Calculated properties

C5H5NO3S (P21/c) was studied in rVV10, where its mean atomic volume equals 9.6 Å^3/atom. When C5H5NO3S (P21/c) is measured, the volume is 10.26 Å³/atom (298 K, diffraction). Within DFT (r2SCAN), K3NaW2O8 (C2/c) is found to have a mean atomic volume of 17.1 Å^3/atom. Experimentally, it has a volume of 17.39 Å³/atom (293 K, diffraction). LaCu2SnSb (P4/nmm) was studied in DFT (r2SCAN), where its mean atomic volume equals 21.5 Å^3/atom. Within r2SCAN+rVV10, CaSn4Te5 (Immm) is found to have a mean atomic volume of 31.9 Å^3/atom. CsCl-type LaCd was studied in SCAN, where its mean atomic volume equals 29.9 Å^3/atom. Measurements on it find a volume of 29.66 Å³/atom (diffraction). CaNiAl3 (Pnma) was studied in DFT (r2SCAN), where its mean atomic volume equals 17.8 Å^3/atom. Within r2SCAN+U+rVV10, TlNiSbCl6 (P312) is found to have a mean atomic volume of 28.7 Å^3/atom. CdZn4O2Te3 (R3m) was studied in DFT (r2SCAN), where its mean atomic volume equals 22.4 Å^3/atom. Within DFT-PBEsol, Ga3AlBAs5 (R3m) is found to have a mean atomic volume of 20.9 Å^3/atom. Ca2Ti2SnSiO10 (C2) (+2.25% biaxial strain in the (010) plane) was studied in PET-OMAD-S (machine-learned potential), where its mean atomic volume equals 12.7 Å^3/atom. Within DFT (r2SCAN), CaCoO2 (R-3m) is found to have a mean atomic volume of 11.3 Å^3/atom. Ti2Pt2GeSi (R3m) was studied in B3LYP, where its mean atomic volume equals 17.6 Å^3/atom. Mg8CuAg7Sb8 (C2) was studied in r2SCAN+rVV10, where its mean atomic volume equals 21.7 Å^3/atom. CsRb2Ir3Te6 (Cm) was studied in MACE-MPA-0 (machine-learned potential), where its mean atomic volume equals 30.5 Å^3/atom. Within SevenNet-l3i5 (machine-learned potential), BaLaAu4 (I-4m2) is found to have a mean atomic volume of 27.8 Å^3/atom. Sr2CaZn3Sn4 (P-4m2) was studied in DFT (r2SCAN), where its mean atomic volume equals 26.7 Å^3/atom.